First-principles data

In experiments on ZrO2 (P21/c), the shear modulus is 96.5 GPa (monoclinic), the Young's modulus is 241 GPa (monoclinic) and the Poisson's ratio is 0.3 (monoclinic, ceramic). Within MS2, monoclinic zirconium dioxide is found to have a modulus of elasticity in shear (isotropic) of 89.3 GPa, an E_iso of 230 GPa, an effective isotropic Poisson ratio of 0.286, a second-order elastic constant C11 of 306 GPa, a second-order elastic constant C12 of 170 GPa and a second-order elastic constant C13 of 81.4 GPa.
When NaClO3 (P213) is measured, the shear modulus is 13.56 GPa (cubic, 298 K, Hill average of single-crystal constants, resonance), the Poisson's ratio is 0.277 (cubic, 298 K, Hill average of single-crystal constants, resonance), the C11 is 49.9 GPa (single crystal, 293 K, ultrasonic) and the C12 is 14.2 GPa (cubic, single crystal, 298 K). cubic sodium chlorate was studied in HSE, where its modulus of elasticity in shear (isotropic) equals 14.0 GPa, its E_iso equals 35.4 GPa, its effective isotropic Poisson ratio equals 0.266, its second-order elastic constant C11 equals 47.7 GPa, its second-order elastic constant C12 equals 14.0 GPa and its second-order elastic constant C13 equals 14.0 GPa.
Experimentally, CaSnO3 (Pnma) has a shear modulus of 89.3 GPa (powder, ultrasonic interferometry). CaSnO3 in Pnma was studied in RPBE, where its modulus of elasticity in shear (isotropic) equals 73.9 GPa, its E_iso equals 187 GPa, its effective isotropic Poisson ratio equals 0.263, its second-order elastic constant C11 equals 246 GPa, its second-order elastic constant C12 equals 78.9 GPa and its second-order elastic constant C13 equals 89.1 GPa.
When KI (Fm-3m) is measured, the shear modulus is 5.9 GPa (298 K, Hill average of single-crystal elastic constants, ultrasonic), the Young's modulus is 14 GPa, the Poisson's ratio is 0.289 (rock salt, single crystal, 295 K, Hill average of single-crystal constants, ultrasonic pulse), the C11 is 26.7 GPa (single crystal, 293 K, ultrasonic) and the C12 is 4.3 GPa (adiabatic). cubic KI (potassium iodide) in Fm-3m was studied in HSE, where its modulus of elasticity in shear (isotropic) equals 5.96 GPa, its E_iso equals 15.2 GPa, its effective isotropic Poisson ratio equals 0.270, its second-order elastic constant C11 equals 25.4 GPa, its second-order elastic constant C12 equals 3.8 GPa and its second-order elastic constant C13 equals 3.8 GPa.
Measurements on RbF (Fm-3m) find a shear modulus of 12.84 GPa (rock salt, 295 K, Hill average of single-crystal constants, ultrasonic pulse), a Young's modulus of 33.35 GPa (NaCl structure, polycrystal, 298 K, Voigt-Reuss-Hill average of single-crystal constants, from single-crystal elastic constants), a Poisson's ratio of 0.303 (rock salt, single crystal, 300 K, Hill average from single-crystal constants, ultrasonic pulse), a C11 of 55.25 GPa (300 K) and a C12 of 12.5 GPa (rock salt, single crystal). Within vdW-DF2, B1 rubidium fluoride is found to have a modulus of elasticity in shear (isotropic) of 15.0 GPa, an E_iso of 38.4 GPa, an effective isotropic Poisson ratio of 0.278, a second-order elastic constant C11 of 63.1 GPa, a second-order elastic constant C12 of 11.8 GPa and a second-order elastic constant C13 of 11.8 GPa.
Experiment gives AgI (P63mc) a shear modulus of 4.4 GPa (β), a Young's modulus of 12 GPa (β), a Poisson's ratio of 0.4 (β), a C11 of 29.3 GPa (β, single crystal, 298 K, constant electric field), a C12 of 21.3 GPa (β, single crystal, 298 K, constant electric field) and a C13 of 19.6 GPa (β, single crystal, 298 K, constant electric field). beta-AgI in P63mc was studied in OFR2, where its modulus of elasticity in shear (isotropic) equals 4.72 GPa, its E_iso equals 13.5 GPa, its effective isotropic Poisson ratio equals 0.434, its second-order elastic constant C11 equals 39.1 GPa, its second-order elastic constant C12 equals 30.1 GPa and its second-order elastic constant C13 equals 31.1 GPa.